First-principles data

- hexagonal Ba2CuAgP2 (#187): r2SCAN+rVV10 lightness (L*) 72, color coordinate a* -3, CIELAB b* 5, C*_ab 6
- beta-As2Te3 (#166), (0001) face, outermost layer Te, subsurface As, from the bulk band edges: DFT-HSE06 surface electron affinity (EA) 4.35 eV
- cubic NbPt2 (#227), same cell size and shape as NbCo2: SG4 min. optical phonon freq. at Γ (imag. as negative) -98.85 cm^-1
- orthorhombic BaAsF (#63): HSE06 + SOC thermopower S (undoped, c direction, 300 K) -1 μV K⁻¹, thermopower S (undoped, c direction, 600 K) 1 μV K⁻¹, thermopower S (undoped, c direction, 900 K) 1 μV K⁻¹
- trigonal Mg6Sn2Ge (#164): DFT-r2SCAN d_NN(Mg–Ge) 2.75 Å, d_NN(Mg–Sn) 2.88 Å
- monazite-type LaVO4: DFT-HSE06 atomic volume 13.9 Å3/atom; vs observed: volume 13.91 Å³/atom (diffraction)
- rhombohedral Na4ZnNp3N8 (#166): DFT-r2SCAN magnetization M 0.06 μB per atom
- RbKS (Pnma), interstitial Rb, in the growth that favours it most: r2SCAN+rVV10 with HSE06 band edges midgap formation energy 0.78 eV
- monoclinic YAgBr4 (#12): r2SCAN+rVV10 d_NN(Y–Br) 2.76 Å, d_NN(Ag–Br) 2.82 Å
- orthorhombic Ta2MoMn (#51): DFT-r2SCAN Fermi-level DOS projected onto Ta 5d orbitals (per eV per Ta atom) 0.25, Fermi-level DOS projected onto Mo 4d orbitals (per eV per Mo atom) 0.81, Fermi-level DOS projected onto Mn 3d orbitals (per eV per Mn atom) 0.80
- monoclinic HfZr3O8 (#10): DFT-PBEsol enthalpy of formation -3.46 eV atom⁻¹
- hexagonal Zr3Co2Au3 (#189): DFT-r2SCAN unscreened intraband plasma energy 2.97 eV, minimum unscreened ħω_p over polarizations 2.68 eV, lowest-energy plasmon 13.34 eV, negative of the ratio of the real to the imaginary part of the permittivity at 633 nm 0.07, solar absorptance α_s (opaque) 43 %, luminous transmittance of a 10 nm thick film 23 %
- rhombohedral Tl2SrSnO6 (#146): r2SCAN shifted to the HSE06 gap index of refraction at 589 nm for light polarized perpendicular to the c-axis 2.53, refractive index n_c at 589 nm 2.63
- β-Si3N4, diffusion of interstitial tantalum, doubly positive, unpaired electrons: 3: DFT-HSE06 (remark: this method missed its lab check) migration energy E_m parallel to [0 0 1] 1.83 eV
- rhombohedral KLi6AsO6 (#166): MN15-L CBM effective mass 0.47 m_e
- cubic ScHfCu2 (#225): DFT-r2SCAN density of states at the Fermi level 0.81 per eV per atom
- cubic ScIr2Al (#225): DFT-r2SCAN unscreened intraband plasma energy 1.67 eV, lowest-energy plasmon 17.86 eV, negative of the ratio of the real to the imaginary part of the permittivity at 633 nm 0.05, solar absorptance α_s (opaque) 44 %, luminous transmittance of a 10 nm thick film 22 %, average imaginary part of the interband relative permittivity (800–2500 nm) 39
- 1T-PtSe2 (#164), neutral vacancy on the selenium sublattice, Se-rich conditions: r2SCAN+rVV10 ΔE_f without atomic relaxation 2.25 eV, total magnetic moment change ΔM 0.0 μB
- rhombohedral In2Ga3As3Sb2 (#160): MACE-MPA-0 (machine-learned potential) bulk modulus B 47 GPa
- Au3SbS3 (R3c): r2SCAN + SOC relaxation-time-normalized electrical conductivity of the undoped crystal parallel to the a axis at 900 K 0.0011 ×10¹⁸ per Ω m s, undoped electrical conductivity over relaxation time along the c axis at 900 K 0.0013 ×10¹⁸ per Ω m s
- La4NSe2S (P2/m): r2SCAN+rVV10 density of states at the Fermi level 0.44 per eV per atom
- monoclinic K2PbHgI4 (#12): r2SCAN shifted to the HSE06 gap + SOC calculated energy difference ΔE (absorption onset minus band gap) 0.07 eV, threshold energy for direct absorption of 10 per micrometer 2.96 eV, absorption coefficient at 589 nm from direct transitions 0.00 per μm, photovoltaic efficiency limit of a 0.5 μm film from direct optical transitions 12.7 %
- Ru (10-10) [P6_3/mmc] on a GaP (100) [F-43m] substrate: r2SCAN+rVV10 shortest interatomic distance across the interface 2.28 Å, interfacial dipole shift -0.62 eV
- tetragonal TiRhPt2 (#123): DFT-r2SCAN stiffness coefficient c11 398 GPa, stiffness coefficient c12 196 GPa, stiffness coefficient c13 192 GPa, stiffness coefficient c33 392 GPa, stiffness coefficient c44 161 GPa, stiffness coefficient c66 166 GPa